formula	space group	case	method	result	expt.
Ti2CN	R-3m	-	PBE	DOS within ~0.2 eV of EF 0.325 states/eV per atom; average band velocity magnitude at EF 6.091 10⁵ m/s	-
B20 manganese monosilicide	-	(0 0 1)-oriented surface, 8.9 Å slab	PBEsol	DOS within ~0.2 eV of EF 0.564 states/eV per atom; spin polarisation in the vicinity of the Fermi level -36.31 %; highest spin magnetic moment among all atomic sites 2.568 Bohr magnetons	-
CuZn	#221	keeping the AuZn lattice	revPBE	DOS within ~0.2 eV of EF 0.293 states/eV per atom; average band velocity magnitude at EF 13.02 10⁵ m/s	-
TaGe3	#139	-	vdW-DF2	DOS within ~0.2 eV of EF 0.700 states/eV per atom; average band velocity magnitude at EF 5.259 10⁵ m/s	-
anti-NiAs-type niobium nitride	-	+2% (0001) biaxial strain, out-of-plane dimension fixed	WC	DOS within ~0.2 eV of EF 0.228 states/eV per atom; average band velocity magnitude at EF 4.621 10⁵ m/s	-
alpha-Ti	P63/mmc	-0.8% biaxial strain in the (0001) plane	AM05	DOS within ~0.2 eV of EF 1.077 states/eV per atom; average band velocity magnitude at EF 2.728 10⁵ m/s; Drude plasma energy ħω_p averaged over directions 3.901 eV; ħω_p,ab 3.826 eV; Drude plasma energy ħω_p along the c axis 4.049 eV; product of resistivity and electron mean free path, averaged over directions 11.39 10⁻¹⁶ Ω m²	unstrained Ti (P63/mmc): plasma energy 2.52 eV (Drude fit by eye to infrared optical constants)
cubic zirconium carbide	-	at p = 2 GPa	r2SCAN	DOS within ~0.2 eV of EF 0.134 states/eV per atom; Drude plasma energy ħω_p averaged over directions 3.220 eV; product of resistivity and electron mean free path, averaged over directions 32.48 10⁻¹⁶ Ω m²	-
bcc molybdenum	-	-	PBEsol	DOS within ~0.2 eV of EF 0.621 states/eV per atom; average band velocity magnitude at EF 7.984 10⁵ m/s; Drude plasma energy ħω_p averaged over directions 8.808 eV; product of resistivity and electron mean free path, averaged over directions 5.900 10⁻¹⁶ Ω m²	plasma energy 7.46 eV (by Drude fit to optical constants); Mo (Im-3m): product of resistivity and mean free path 6.2 10⁻¹⁶ Ω m² (film, 295 K, by Fuchs' model, Fuchs-Sondheimer fit of resistivity against thickness)